Simulation summary

SnCs$_{2}$As$_{2}$O$_{6}$ in P-3m1, trigonal
functional: DFT (r2SCAN)
effective mass of holes in the a–b plane: 3.2 mₑ
m*$_{h}$,∥c: 2.0 mₑ

Pt$_{5}$Pd$_{2}$Ni$_{5}$ in C2/m, monoclinic
functional: DFT (r2SCAN)
volume magnetization μ$_{0M}$: 0.52 T
P(E$_{F}$): -67 %

TiAg3 in P4/nmm
functional: DFT (r2SCAN)
net spin moment: 0.00 Bohr magnetons per atom

KAsTe$_{2}$ in R3m, rhombohedral
functional: DFT (r2SCAN)
hole effective mass m$_{h}$* harmonically averaged over directions: 0.843 mₑ

Ir$_{6}$MnTi in P4/mmm, tetragonal
functional: r2SCAN + SOC
μ$_{orb}$ of Mn (spins ∥ a): 0.062 Bohr magnetons

AcCeCs$_{2}$Se$_{4}$ in P2/m, monoclinic
functional: r2SCAN+rVV10
heat of formation: -2.06 eV/atom

Sc3Mg4Ag in P4/mmm
functional: DFT (r2SCAN)
ħω_p: 3.04 eV
root-mean-square Fermi velocity: 3.35 ×10⁵ m/s
ρ$_{0}$ × λ: 19.5 ×10⁻¹⁶ Ω m²
smallest principal plasma frequency: 2.92 eV
largest principal plasma frequency: 3.09 eV
product of resistivity and electron mean free path along the most favourable axis: 18.8 ×10⁻¹⁶ Ω m²

magnesium telluride in R3m, rhombohedral
functional: DFT (r2SCAN)
NLO coefficient d$_{powder}$: 6.03 pm/V
maximum second-order NLO coefficient d for co-polarized fundamental and SH waves: 10.3 pm/V
Miller δ: 0.097 pm/V

Fe$_{4}$W in I4/m, tetragonal
functional: rev-vdW-DF2
remark: doubtful: it includes the strain energy of another functional's geometry
heat of formation: 0.07 eV/atom

Pd$_{4}$SrBa$_{8}$ in C2/m, monoclinic
functional: DFT (r2SCAN)
C$_{11}$: 27.8 GPa
C$_{12}$: 9.7 GPa
C$_{13}$: 8.3 GPa
C$_{22}$: 28.8 GPa
C$_{23}$: 11.9 GPa
C$_{33}$: 25.7 GPa

Ta3Ru5B2 in P4/mbm
functional: DFT (r2SCAN)
remark: metallic, and in good metals electrons carry most of the heat
ratio of bulk to shear moduli (K/G): 1.76
compressional wave velocity: 6.32 km/s
shear wave velocity: 3.59 km/s
v$_{m}$: 3.99 km/s
Θ$_{D}$: 502 K
minimum lattice thermal conductivity κ$_{min}$: 1.3 W/(m K)

RhCo$_{4}$ in I4/m, tetragonal
functional: DFT (r2SCAN)
Co 3d contribution to N(E$_{F}$) in states per eV per Co atom: 0.67
Rh 4d contribution to N(E$_{F}$) in states per eV per Rh atom: 0.59

ScAlN$_{2}$(110) [wurtzite (10-10)]/PbSe(110) interface, coincidence cell 2
functional: r2SCAN+rVV10
work per unit area to separate the interface into two free surfaces: 0.999 J m-2
shortest film–substrate distance: 2.37 Å
potential step due to the interface dipole: -1.24 eV

Tl2TeSe3 in C2/c
functional: r2SCAN+rVV10
heat of formation: -0.24 eV/atom

Ru$_{2}$Pr$_{3}$Ge$_{2}$ in Pbcm, orthorhombic
functional: DFT (r2SCAN)
ρ: 8.07 g/cm³
energy above the convex hull of competing phases: 11 meV/atom
electronic DOS g(E$_{F}$): 0.36 per eV per atom

TiVGaN in P-3m1
functional: DFT (r2SCAN)
compression modulus: 182 GPa

Mn$_{6}$C$_{2}$N in P-31m, trigonal
functional: DFT (r2SCAN)
compression modulus: 176 GPa

W$_{2}$InCsO$_{8}$ in P-3m1, trigonal
functional: optB88-vdW
effective mass of electrons: 1.37 mₑ

RuLiO$_{3}$ in R-3m, rhombohedral
functional: DFT (PBEsol)
DOS within ~0.2 eV of E$_{F}$: 0.504 states/eV per atom

ZnSr$_{2}$Ge$_{2}$Si in P6$_{3}$/mmc, hexagonal
functional: DFT (r2SCAN)
ε$_{2}$ at 3 eV excluding the intraband (Drude) term: 18
ε$_{2}$ at 5 eV excluding the intraband (Drude) term: 6.0

Fm-3m CaF2(111) on monolayer WSe2
functional: r2SCAN+rVV10
remark: an idealized interface; this method failed its lab check
inverse interfacial capacitance density including ionic relaxation: 8.4 m²/F
added EOT (electronic + ionic response): 2.9 Å

carbon replacing silicon at the interface between TiSi(111) and Si(001), 1.12×10¹⁴ per cm²
functional: hybrid DFT (HSE06)
remark: another sort of site lies lower; an idealized interface; the same calculation in r2SCAN failed its lab check
energy change on moving the impurity from bulk silicon to the interface: -1.04 eV
interfacial segregation energy relative to bulk TiSi: -1.62 eV
partition energy ΔE$_{part}$ (TiSi − Si): 0.58 eV
dopant-induced shift of the electron Schottky barrier: -0.01 eV

AlGaS$_{3}$ in Cc, monoclinic, at 600 K
functional: DFT (r2SCAN)
intragranular κ$_{lat}$ along the a axis (grain size 100 nm): 2.4 W/(m K)
lattice thermal conductivity κ$_{L}$ of an individual 100 nm crystallite along the b axis: 1.9 W/(m K)
lattice thermal conductivity κ$_{L}$ of an individual 100 nm crystallite along the c axis: 3.1 W/(m K)

BiIn$_{3}$Au$_{4}$Sr$_{2}$ in P-4m2, tetragonal
functional: DFT (r2SCAN)
Au–In nearest-neighbor distance: 2.67 Å
Au–Bi nearest-neighbor distance: 2.91 Å
Sr–Au nearest-neighbor distance: 3.61 Å

Co(0001) on Co2Si-type Ni$_{2}$Si(101)
functional: r2SCAN+rVV10
metal–substrate distance: 1.76 Å

B3 magnesium selenide
functional: HSE06+D3
net spin moment: 0.00 Bohr magnetons per atom

Ga$_{4}$Cu$_{3}$PtSr$_{2}$ in P-4m2, tetragonal
functional: DFT (r2SCAN)
shear modulus: 27.9 GPa
E-modulus: 74.3 GPa
lateral contraction ratio ν: 0.33
ρ: 7.35 g/cm³
K: 73.3 GPa
elastic anisotropy index Aᵁ: 1.1

TiMoGe4 in F222
functional: PBEsol+DMFT
computed bandgap energy: 0.00 eV

CsS(010)/Te$_{4}$O$_{9}$(0001) interface
functional: r2SCAN+rVV10 with HSE06 band edges
VBO (CsS relative to Te$_{4}$O$_{9}$): 3.10 eV
CBO (CsS relative to Te$_{4}$O$_{9}$): 2.19 eV

calcium orthostannate in Imma, orthorhombic, Li atom occupying a Ca lattice site, site 4e at 0 0.25 0.61
functional: DD-RSH-CAM
remark: further charges may be stable
(0/-) level relative to the valence band maximum: 2.15 eV
(0/-) level's depth below the conduction band minimum: 3.33 eV

orthorhombic praseodymium scandate
functional: PBE0
remark: of the electrons alone, at long wavelengths
optical index n: 2.06
n$_{max}$ − n$_{min}$: 0.0461
experimental value: PrScO3 (Pnma): refractive index = 2.15 (film, at 400 nm, ellipsometry)

B1 strontium sulphide, La atom occupying a Sr lattice site, in the growth that favours it most
functional: r2SCAN+rVV10 with HSE06 band edges
remark: further charges may be stable
formation energy (charge +1, Fermi level at VBM): -2.71 eV
formation energy (charge -1, Fermi level at VBM): 4.64 eV